formula, space group, theory, result, observed
cubic ScCo₂, Fd3̄m, PBEsol+DMFT, electronic heat capacity coefficient γ 9.939 mJ/(mol K²), Sommerfeld coefficient 24.39 mJ/(mol K²) (MgCu2 type)
SrLaAuZn, F-43m, r²SCAN, energy above hull 81 meV/atom; cohesive energy 3.17 eV/atom; states at Fermi level 0.67 per eV per atom; unenhanced Sommerfeld coefficient 6.36 mJ/(mol K²); density 7.47 g/cm³; formation energy with spin-orbit coupling -0.524 eV/atom, -
LaAgSb2, P4/nmm, r²SCAN, electron phonon coupling lambda 0.38; three lowest branches share of lambda 18 %; superconducting temperature 0.00 K; superconducting temperature anisotropic 1.8 K; Sommerfeld coefficient with phonon enhancement 2.5 mJ/(K² mol of formula units); states of both spins at Fermi level 0.19 per eV per atom, "electron–phonon coupling constant 0.34 (single crystal, by McMillan's formula, McMillan formula with onset Tc = 0.29 K), superconducting temperature 0.27 K (within the charge-density-wave state, by relaxation calorimetry, on a single crystal), Sommerfeld coefficient 1.948 mJ/(mol K²) (within the charge-density-wave state, above 1 K, by relaxation calorimetry, on a single crystal)"
ZrRhCu, Imm2, r²SCAN, energy above hull 67 meV/atom; cohesive energy 5.53 eV/atom; states at Fermi level 0.39 per eV per atom; unenhanced Sommerfeld coefficient 2.76 mJ/(mol K²); density 9.03 g/cm³, -
rhombohedral CdCl₂, R3̄m, r2SCAN+rVV10, vibrational entropy (50 K) 17.1 J/(mol K); vibrational entropy (100 K) 43.5 J/(mol K); vibrational entropy (200 K) 84.9 J/(mol K); vibrational entropy (298 K) 112.8 J/(mol K); vibrational entropy (600 K) 163.5 J/(mol K); vibrational entropy (1000 K) 201.6 J/(mol K), standard entropy 115 J/(mol K) (298 K)
Cu3AuZn4, P4/mmm, r²SCAN, energy above hull 11 meV/atom; cohesive energy 2.75 eV/atom; states at Fermi level 0.27 per eV per atom; unenhanced Sommerfeld coefficient 5.04 mJ/(mol K²); density 10.14 g/cm³; formation energy with spin-orbit coupling -0.135 eV/atom, -
tetragonal HfZr₂Pd₄Sb₄, I4̄2m, r²SCAN, isochoric heat capacity (50 K) 90 J/(mol K); isochoric heat capacity (100 K) 191 J/(mol K); isochoric heat capacity (200 K) 249 J/(mol K); isochoric heat capacity (298 K) 263 J/(mol K); isochoric heat capacity (600 K) 272 J/(mol K); isochoric heat capacity (1000 K) 273 J/(mol K), -
MgAgAu2, I4/mmm, r²SCAN, energy above hull 5 meV/atom; cohesive energy 3.21 eV/atom; states at Fermi level 0.26 per eV per atom; unenhanced Sommerfeld coefficient 2.48 mJ/(mol K²); density 12.61 g/cm³; formation energy with spin-orbit coupling -0.360 eV/atom, -